Computed values

Formula & Symmetry & System & expt. & Method & Remark & Result \\
\hline
Zr-Mn-Ni compound Zr$_2$MnNi$_3$ & P6$_3$/mmc & - & - & DFT-r2SCAN & - & shear modulus μ 70.4 GPa; Young modulus 183 GPa; Poisson coefficient 0.30; crystallographic density D$_x$ 7.94 g/cc; bulk modulus of elasticity 153 GPa; universal anisotropic index 0.50 \\
zirconium nickel phosphide ZrNi$_3$P & I4/mmm & - & - & r²SCAN+rVV10 & - & theoretical bandgap 0.00 eV \\
NbFe2 & Fd-3m & - & - & r²SCAN + spin-orbit coupling & - & m$_L$(Nb) with spins along the a direction 0.002 μB; m$_L$(Fe) with spins along the a direction 0.036 μB \\
Cr-Co-Ga compound CrCo$_4$Ga$_3$ & P4/mmm & - & - & PBEsol+SOC & - & theoretical bandgap 0.00 eV \\
Ba$_8$P$_5$At & I-4 & - & - & r²SCAN + spin-orbit coupling & - & valence-band spin splitting 1 meV; linear-in-k valence-band spin-splitting parameter 0.07 eV Å; energy separation of the spin-split conduction bands 0.00 meV \\
CaIrPN & P4/nmm & - & - & DFT-r2SCAN & - & N-site V$_{zz}$ 0.90 ×10²¹ V/m²; (V$_{xx}$ − V$_{yy}$)/V$_{zz}$ at the N site 0.00; N quadrupolar coupling constant C$_Q$ (absolute value) 0.447 MHz; highest NQR transition frequency for N 0.335 MHz \\
Y8IrZn2 & C2/m & - & - & DFT-r2SCAN & - & formation energy per atom -0.34 eV atom⁻¹ \\
Cu$_3$TaS$_4$(110) [P-43m]/BP(110) [F-43m] interface & - & - & - & r²SCAN+rVV10 & - & shortest film–substrate distance 1.96 Å \\
Nb$_3$B$_4$(001) [Immm]/BaSrTi$_2$O$_6$(100) [I4mm] [perovskite (110)] interface & - & - & - & r²SCAN+rVV10 & - & shortest film–substrate distance 1.91 Å; interfacial dipole 0.59 eV \\
ZnMoS4 & I-4 & - & - & DFT-r2SCAN & - & formation energy per atom -0.53 eV atom⁻¹ \\
aluminum vanadium oxide Al$_2$V$_2$O$_7$ & C2/c & (001) slab, 4.8 Å thin film & - & MGGAC & - & surface ionization potential 5.71 eV \\
Ti5NiSn2 & I4/mcm & - & - & DFT-PBEsol & - & shear modulus μ 51 GPa; Young modulus 134 GPa \\
Zr5Te4 & I4/m & - & - & DFT-r2SCAN & - & DOS(E$_F$) 0.62 per eV per atom \\
LiTl$_2$AsI$_6$ & R3 & - & - & r²SCAN+rVV10 & - & per-atom electron population of the occupied I(5p) states 5.3; band center ε_5p − E$_{VBM}$ of occupied I states -1.64 eV \\
rubidium uranium niobium oxide Rb$_2$UNbO$_6$ & Fm-3m & - & - & DFT-HSE06 & - & highest U on-site moment magnitude within atom-centered spheres 0.90 μB \\
GaGeAsS & P3m1 & - & - & r²SCAN+rVV10 & - & average frequency weighted by the Ga partial VDOS 170 cm-1; average frequency weighted by the Ge partial VDOS 198 cm-1; average frequency weighted by the As partial VDOS 175 cm-1; average frequency weighted by the S partial VDOS 247 cm-1 \\
hafnium ruthenium chloride HfRuCl$_6$ & P-31m & - & - & r²SCAN+rVV10 & - & c$_{33}$ 89.71 GPa; c$_{44}$ 5.44 GPa; polycrystalline Poisson's ratio ν (Hill average) 0.267 \\
W-Rh-Pt compound WRhPt$_4$ & Pmmm & - & - & DFT-r2SCAN & - & DOS(E$_F$) 0.69 per eV per atom \\
Sr$_2$AgAuCu$_2$Si$_4$ & C222 & - & - & DFT-HSE06 & - & density of electronic states g(E) within roughly 0.4 eV on either side of the Fermi level 0.266 states/eV per atom; modulus of rigidity (Hill average) 50.63 GPa; E$_{VRH}$ 126.6 GPa; highest Gamma-point phonon wavenumber of the calculated cell 385.8 cm-1; SrAuCuSi$_2$–SrAgCuSi$_2$ mixing energy (I-4m2 endmembers as reference) -1.192 meV per atom; polycrystalline Poisson's ratio ν (Hill average) 0.250 \\
ordered Cd$_{0.25}$Hg$_{0.75}$Te$_{0.75}$Se$_{0.25}$ & Cm & - & - & MS2 & doubtful: it includes the strain energy of another functional's geometry & CdHg$_3$Se$_4$–CdHg$_3$Te$_4$ mixing energy (I-42m endmembers as reference) 4.628 meV per atom \\
Co-Rh-Pt compound Co$_6$RhPt & P4/mmm & - & - & DFT-r2SCAN & - & theoretical bandgap 0.00 eV \\
CaAl$_2$As$_2$O$_7$ & R-3c & - & - & DFT-r2SCAN & - & crystallographic density D$_x$ 3.44 g/cc; E$_{hull}$ (compound itself excluded from the hull) 5 meV per atom; cohesive energy (E$_{coh}$) 5.42 eV atom⁻¹ \\
YRuBN & P4/nmm & - & - & DFT-r2SCAN & - & formation energy per atom -1.11 eV atom⁻¹ \\
KLiPO$_3$F·H$_2$O & P2$_1$/c & - & - & DFT-r2SCAN & - & DOS effective mass m$_d$* of the conduction band 0.55 m0; conduction-band effective DOS at 300 K 1e+19 cm^-3; energy of the next conduction band above the lowest one 0.92 eV; effective mass of a hole (m*$_h$) 34 m0; m$_h$* (DOS) 21 m0; valence band effective density of states N$_v$ at 300 K 2.5e+21 cm^-3 \\
P6/mmm ThIr5(10-10) on P41212 MgAs4(101) & - & - & - & r²SCAN+rVV10 & this method failed a lab check: work of separation & work of separation 2.16 J/m^2 \\
Ca-Mg-In compound CaMgIn & P4/nmm & - & - & DFT-r2SCAN & - & Ca-site V$_{zz}$ 0.08 ×10²¹ V/m²; (V$_{xx}$ − V$_{yy}$)/V$_{zz}$ at the Ca site 0.00; Ca quadrupolar coupling constant C$_Q$ (absolute value) 0.075 MHz; highest NQR transition frequency for Ca 0.016 MHz; Mg-site V$_{zz}$ -0.56 ×10²¹ V/m²; (V$_{xx}$ − V$_{yy}$)/V$_{zz}$ at the Mg site 0.00 \\
theta-aluminum oxide & - & (100) slab & - & DFT-r2SCAN & - & surface ionization potential 7.11 eV \\
Rh-Ir-Pt compound RhIrPt$_2$ & R3m & - & - & DFT-r2SCAN & - & elastic stiffness C11 479 GPa; elastic stiffness C12 223 GPa; elastic stiffness C13 199 GPa; elastic stiffness C33 464 GPa; elastic stiffness C44 91.3 GPa; elastic stiffness C14 21.6 GPa \\
BiIn2IrO8 & Cmmm & at 300 K & - & DFT-r2SCAN & - & κ$_L$ 16 W m⁻¹ K⁻¹; isotopically pure lattice thermal conductivity 16 W m⁻¹ K⁻¹; phonon thermal conductivity for a grain size of 100 nm 9.1 W m⁻¹ K⁻¹; lattice thermal diffusivity (D$_{lat}$) 6.2 mm²/s; volumetric specific heat at constant volume 2.52 MJ/(m³ K); specific-heat-weighted anharmonic phonon linewidth in percent of frequency 1.3 \\
Ti-Fe-Ir compound Ti$_2$FeIr$_9$ & P4/mmm & - & - & DFT-r2SCAN & - & mean atomic volume 14.1 A^3/atom \\
niobium selenide Nb$_2$Se & P4/nmm & (001) plane strained biaxially by +2% & unstrained Nb2Se (C2/m): volume 18.51 Å³/atom (diffraction) & HSE06+D3(BJ) & - & mean atomic volume 17.7 A^3/atom \\
Na2CaGdF8 & I-4m2 & - & - & DFT-r2SCAN & - & theoretical bandgap 0.00 eV \\